DFT results

At the r2SCAN with HSE06 band edges level, antisite W on the Zn sublattice in Zn$_{2}$WO$_{4}$ in C2/c (in the growth that favours it most) shows a formation energy with Fermi level at valence band top (charge -4) of 9.47 eV. According to r2SCAN meta-GGA, BaPd in Pnma has an interband ε2 (3 eV) of 11 and an interband ε2 (5 eV) of 3.7. At the r2SCAN meta-GGA level, Ir$_{2}$CrAl in P4/mmm shows a net magnetic moment of 0.00 μB/atom. At the r2SCAN+rVV10 level, Cd$_{3}$MnTe$_{4}$ in Pmm2 shows a nearest neighbours (Mn–Te) of 2.72 Å and a nearest neighbours (Cd–Te) of 2.82 Å. At the r2SCAN meta-GGA level, Y$_{6}$SnP$_{3}$S$_{2}$ in C2/m shows a states at Fermi level with spin-orbit coupling of 0.26 per eV per atom. According to r2SCAN+D3(BJ), Al$_{6}$Se$_{5}$S in P3m1 (-3% biaxial strain in the (0001) plane) has a hole mass (harmonic mean over directions) of 0.592 m_e, an energy relative to the unstrained cell of 18.70 meV/atom and a mean in-plane stress, positive in tension of -4.277 GPa. At the r2SCAN meta-GGA level, Y$_{6}$Pd$_{16}$Al$_{7}$ in Fm$\bar{3}$m shows a volume of 17.3 Å³/atom. According to r2SCAN meta-GGA, HfNiPd in I4mm has a bulk modulus of 170 GPa. According to r2SCAN meta-GGA, SrMg$_{2}$Ni$_{9}$ in R$\bar{3}$m has a log moment slope with log volume of 1.49 and a hydrostatic bulk modulus of 129 GPa. According to r2SCAN meta-GGA, In6Al7 in R-3m (remark: doubtful: the cell may not be fully relaxed) has a lattice constant a of 5.597 Å and a lattice constant c of 30.02 Å. At the HSEsol level, YAu$_{2}$ in I4/mmm shows a density of states within about 0.2 eV of the Fermi level of 0.298 states/eV per atom and a mean Fermi velocity of 7.609 10⁵ m/s. At the r2SCAN with HSE06 band edges level, antisite B on the C sublattice in CaB$_{2}$C$_{2}$ in I4/mcm (in the growth that favours it most) (remark: further charges may be stable) shows a formation energy with Fermi level in mid gap of 2.23 eV. According to r2SCAN+rVV10, the Lu$_{2}$Sn$_{2}$O$_{7}$(110)/PbS(110) interface has a work of separation of 0.604 J/m², a shortest distance across of 2.32 Å and an interface dipole of 0.0847 eV. At the r2SCAN+U level, α-PbO2-type manganese difluoride shows a hole mass (along c) of 6.1 m_e, a hole mass (along a) of 13 m_e and a hole mass (along b) of 15 m_e. According to r2SCAN meta-GGA, V$_{2}$PtGa in P4/mmm has a permittivity at 633 nm (ε1) of -1.4 and a permittivity at 633 nm (ε2) of 24. According to r2SCAN meta-GGA, Ni$_{3}$Cu$_{3}$Zn$_{2}$B in P$\bar{6}$2m has a plasma frequency of 5.13 eV, a rms Fermi velocity of 5.25 ×10⁵ m/s, a resistivity times mean free path of 10.5 ×10⁻¹⁶ Ω m², a lowest plasma frequency of 4.77 eV, a highest plasma frequency of 5.79 eV and a resistivity times mean free path along best axis of 7.56 ×10⁻¹⁶ Ω m². According to r2SCAN with HSE06 band edges, an Al-on-Sn substitution in Ba$_{2}$TiSnO$_{6}$ in Fm$\bar{3}$m (remark: further charges may be stable) has a transition level below conduction band (+1/-1) of 3.61 eV. At the r2SCAN+D3(BJ) level, a 2D form of NbReS$_{4}$ in P$\bar{1}$ (2 layers) shows a cleavage energy of 0.49 J/m2. According to r2SCAN meta-GGA, Y$_{6}$SeO$_{12}$ in R$\bar{3}$ has an energy above hull of 8 meV/atom, a cohesive energy of 6.47 eV/atom and a density of 5.33 g/cm³. According to r2SCAN meta-GGA, the 193Ir nuclear gamma resonance (NGR) spectrum of Sc$_{3}$Ir in Immm has an isomer shift against Ir metal (Ir) of 2.03 mm/s. At the MACE-MPA-0 (machine-learned potential) level, NiAlGe in P4/nmm shows a lowest optical phonon at the zone centre (negative if imaginary) of 114.4 cm⁻¹. According to r2SCAN+rVV10, a-Si-Bi-Hf-O (cation ratio Si:Bi:Hf = 50:39:11) (remark: a learned potential made the glass; this method failed its lab check; its conductivities tend to be low) has a Allen-Feldman thermal conductivity at 300 K of 0.511 W/(m K) and a thermal diffusivity at 300 K of 0.258 mm²/s. At the DFT (PBEsol) level, arsenopyrite-type RuSbS shows a lowest optical phonon at the zone centre (negative if imaginary) of 105.2 cm⁻¹, a mean lattice thermal conductivity at 300 K of 24.48 W/(m K) and a mean lattice thermal conductivity at 300 K with a single isotope of each element of 25.26 W/(m K). According to HSE06 hybrid DFT, HoAu2 in I4/mmm has a largest spin moment on one atom of 4.038 μB. When it is measured, the ordered moment is 6.4 μB (for Ho, neutron powder diffraction). At the r2SCAN+U level, Nd4Ni3O10 in P21/c shows a plasma frequency of 2.00 eV, a rms Fermi velocity of 3.95 ×10⁵ m/s, a resistivity times mean free path of 55.6 ×10⁻¹⁶ Ω m², a lowest plasma frequency of 0.14 eV, a highest plasma frequency of 2.58 eV and a resistivity times mean free path along best axis of 35.2 ×10⁻¹⁶ Ω m². At the r2SCAN meta-GGA level, Ni$_{14}$RuGa in Amm2 shows a volume of 11.0 Å³/atom. According to EAM (force field), Ti4MoCo3 in P4/mmm has a bulk modulus of 136 GPa. According to DFT (PBEsol), KNa$_{2}$P in Pmmn (remark: doubtful: the gap is so narrow that the bands may be inverted) has a mean electron effective mass of 0.09 m_e. According to r2SCAN meta-GGA, SrAg5Sn2 in Immm has a nearest neighbours (Ag–Sn) of 2.73 Å and a nearest neighbours (Sr–Sn) of 3.43 Å. At the r2SCAN meta-GGA level, potassium aluminum tetrafluoride in P4/mbm shows a gap slope with pressure of 111 meV/GPa, a calculated gap slope with log volume of -6.20 eV, a calculated least direct gap slope with log volume of -6.17 eV and a hydrostatic bulk modulus of 55.7 GPa. At the r2SCAN meta-GGA level, Mg3Fe2Ga in Fd-3m shows a field gradient Vzz (Mg) of -1.02 ×10²¹ V/m², a field gradient's asymmetry (Mg) of 0.50, a quadrupole coupling size (Mg) of 4.92 MHz, a highest NQR line (Mg) of 1.41 MHz, a field gradient Vzz (Fe) of -2.97 ×10²¹ V/m² and a field gradient's asymmetry (Fe) of 0.41. According to DFT (PBEsol), WC-type ZrSe has a density of states within about 0.2 eV of the Fermi level of 0.114 states/eV per atom.